Calculated properties

Task: estimate the B3LYP result for RbNaCdO2 [C2/m].
Answer: lowest zone-center optical phonon frequency (negative if imaginary) 38.46 cm^-1

Q: What does hybrid DFT (HSE06) give for H as an interstitial at the interface of Al(001) on Ge(001) (1.55×10¹⁴ per cm²) (remark: an idealized interface; the same calculation in r2SCAN failed its lab check)?
A: The barrier height for electrons (ΦB,n) is 0.38 eV and the hole barrier height is 0.37 eV.

Task: estimate the hybrid DFT (HSE06) result for CdGaSbS [R3m].
Answer: calculated band gap 0.91 eV

Q: What does DFT (r2SCAN) give for the (111) surface of La2Ni9Sb [Cmmm]?
A: The surface energy σ is 1.63 J/m2.

Task: estimate the SCAN result for LiTaO2 [P63/mmc].
Answer: calculated smallest valence-to-conduction band separation at the same k-point 2.15 eV

Q: What does DFT (r2SCAN) give for Y2Pd4GaAl3 [P-4m2]?
A: The bulk elastic modulus is 116 GPa.

Q: What does r2SCAN+U+rVV10 give for Na2Ni(C5O5)2·6H2O [P-1]?
A: The electron effective mass m* is 30.00 m₀.

Task: estimate the DFT (r2SCAN) result for Pt9ZnGa2 [P4/mmm].
Answer: modulus of rigidity (G) 81.1 GPa, Young's modulus of elasticity 219 GPa, Poisson's coefficient ν 0.35, density 18.2 g cm⁻³, hydrostatic bulk modulus 239 GPa and universal anisotropy 0.38

Task: estimate the r2SCAN+rVV10 result for Rb3PaU3S8 [R-3m].
Answer: cohesive energy (E_coh) 5.25 eV per atom, density 5.38 g cm⁻³ and energy of formation including the spin-orbit interaction -1.761 eV per atom

Task: estimate the hybrid DFT (HSE06) result for Rb3K3MgCl8 [R-3m].
Answer: calculated smallest valence-to-conduction band separation at the same k-point 6.15 eV and calculated E_gap with SO coupling 6.07 eV

Q: What does PET-OMat-S (machine-learned potential) give for Pd5Au [C2/m]?
A: The E_form is -0.03 eV per atom.

Q: What does DFT (r2SCAN) give for Hf3N4 [C2/m] (T/K = 300)?
A: The grain-interior phonon thermal conductivity parallel to a at 100 nm grain size is 5.9 W m⁻¹ K⁻¹, the lattice thermal conductivity along the b axis within a single 100 nm grain is 12 W m⁻¹ K⁻¹ and the c-axis lattice thermal conductivity of a single 100 nm grain is 6.7 W m⁻¹ K⁻¹.

Q: What does optB88-vdW give for the (110) surface of Rh4CuAl5 [P4/mmm] (8.4-Å-thick slab)?
A: The work function is 4.72 eV.

Q: What does DFT (r2SCAN) give for MnNiPtIn [F-43m]?
A: The Re εr at 633 nm wavelength is -0.85 and the imaginary part of the dielectric function at 633 nm is 11.

Task: estimate the Boltzmann equation in r2SCAN result for Li4TiO4 [Cmcm].
Answer: off-diagonal share of the lattice thermal conductivity at 300 K from r2SCAN Boltzmann transport 7.13 %, anisotropy factor κ_lat(max)/κ_lat(min) at T = 300 K from the BTE with the r2SCAN meta-GGA 1.46, κ_lat along the lowest-conductivity axis (T = 300 K, r²SCAN) 8.30 W m⁻¹ K⁻¹, r2SCAN Boltzmann-equation mean phonon linewidth relative to frequency at 300 K 2.09 % and lattice thermal conductivity (κxx + κyy + κzz)/3 at 300 K (r2SCAN, BTE) 10.03 W m⁻¹ K⁻¹

Q: What does hybrid DFT (HSE06) give for InAlGa2P2Sb2 [P1]?
A: The calculated band gap is 1.66 eV.

Task: estimate the r2SCAN+D3(BJ) result for S [C2221] (+1.5% biaxial strain in the (001) plane).
Answer: V/N 25.4 Å³/atom
In the lab, unstrained S (Fddd) shows a volume of 25.52 Å³/atom (diffraction).

Q: What does DFT (r2SCAN) give for Pd6ZnAs2 [C2/m]?
A: The Drude plasma frequency is 4.58 eV, the √⟨v_F²⟩ is 5.43 ×10⁵ m/s, the ρλ is 13.6 ×10⁻¹⁶ Ω m², the minimum plasma frequency is 3.99 eV, the highest plasma frequency ωp in any direction is 4.92 eV and the product of bulk resistivity and mean free path (ρ0λ) along the optimal axis is 12.3 ×10⁻¹⁶ Ω m².

Q: What does DFT (r2SCAN) give for the (201) surface of CaPt3Si2 [C2/m]?
A: The surface energy σ is 1.25 J/m2.

Task: estimate the r2SCAN+rVV10 result for a film of tetragonal Sn (110) on hexagonal YCu5 (11-21).
Answer: ideal work of separation 2.51 J/m2, shortest interatomic distance across the interface 2.62 Å and Φ(Sn) − Φ(YCu5) 0.602 eV

Q: What does DFT (r2SCAN) give for LaHo2Si4 [Immm]?
A: The V/N is 21.3 Å³/atom.

Q: What does DFT (r2SCAN) give for Ni3As [I-4]?
A: The avg. Bader charge (Ni) is 0.09 e and the avg. Bader charge (As) is -0.26 e.

Task: estimate the DFT (PBEsol) result for LiHg3 [P63/mmc].
Answer: bulk elastic modulus 44 GPa

Q: What does r2SCAN, against HSE06's band edges give for a H interstitial in Sm6Ge2RuS14 [P3] (remark: 4f levels left out)?
A: The donor level below the CBM is 1.10 eV, the acceptor ionization energy is 1.12 eV, the depth of the deepest CTL from the closest band edge is 1.10 eV and the formation energy of interstitial H⁺ with the Fermi level at the valence band maximum is 0.44 eV.